ScBiCa2O6 in P2_1/c / r2SCAN meta-GGA / volume 13 Å³ per atom
TiBi2O5 in Cmc2_1 / r2SCAN meta-GGA / volume 16 Å³ per atom
ordered Ga0.6Al0.4P0.2Sb0.8 in R3m / HISS / volume 27 Å³ per atom
BiInSr in Pnma / r2SCAN+rVV10 / volume 35 Å³ per atom
Mn3BaAs3 in P6_3/m / GGA-PBEsol / volume 19 Å³ per atom
Nb6TaHf in Amm2 / r2SCAN meta-GGA / volume 18 Å³ per atom
TiNb5Mo4Co2 in I4mm / HSE06 hybrid DFT / volume 16 Å³ per atom
SrPt3Ga4 in P4/mmm / N12 / volume 19 Å³ per atom
Gd5As2O10Cl in C2/m / r2SCAN meta-GGA / volume 15 Å³ per atom
NbW3CN3 in P-6m2 / SCAN / volume 10 Å³ per atom
Zn3Ba2Ge5 in Ibam / r2SCAN meta-GGA / volume 22 Å³ per atom
HgZn2Te3 in P1, under uniaxial strain of +1.2% in the [001] direction / GGA-PBEsol / volume 27 Å³ per atom
CrIr in P4/mmm / MS-PBEl / volume 13 Å³ per atom
Rb3SrPb2F9 in P-3m1 / r2SCAN meta-GGA / volume 22 Å³ per atom
cubic HfSnO3 / r2SCAN meta-GGA / volume 14 Å³ per atom
PtAgNaCl6 in P312 / SevenNet-0 (machine-learned potential) / volume 25 Å³ per atom
ordered CsSn0.5Ge0.5S2 in P-1 / r2SCAN+rVV10 / volume 33 Å³ per atom
Fe3RhGe4 in R3 / r2SCAN meta-GGA / volume 13 Å³ per atom
Ba3Ag3AuIn2 in Cm, -0.5% biaxial strain in the (100) plane / GGA-PBEsol / volume 29 Å³ per atom
CrGaTe3 in R-3 / r2SCAN+rVV10 / volume 29 Å³ per atom
n = 3 Ruddlesden–Popper Ti3Sr4O10, pressure: 12 GPa / GGA-PBEsol / volume 12 Å³ per atom
ZnRb2H4 in I4/mmm / PET-MAD-S 1.6 (machine-learned potential) / volume 16 Å³ per atom
ordered In0.25Ga0.75N in Cmc2_1 / r2SCAN meta-GGA / volume 12 Å³ per atom
double perovskite Ba2NaO6I / DFT-LDA / volume 14 Å³ per atom
PtCs2TeO6 in P-3m1 / B3LYP / volume 21 Å³ per atom
ordered Hg0.4Zn0.6S0.4Te0.6 in R3m / GGA-PBEsol / volume 27 Å³ per atom
Ti2Fe3Si in P63/mmc / r2SCAN meta-GGA / volume 13 Å³ per atom
Ga3Cu3SiSe8 in P-4 / GGA-PBEsol / volume 22 Å³ per atom
NbY6Se12 in R-3 / GGA-PBEsol / volume 26 Å³ per atom
ZnLi4Br6 in Cc / r2SCAN+rVV10 / volume 26 Å³ per atom
Sn2Ba in P-3m1 / rev-vdW-DF2 / volume 35 Å³ per atom; vs measured: volume 34.65 Å³/atom (293 K, diffraction)
AlCo2Zr2 in P4/mbm / r2SCAN+rVV10 / volume 16 Å³ per atom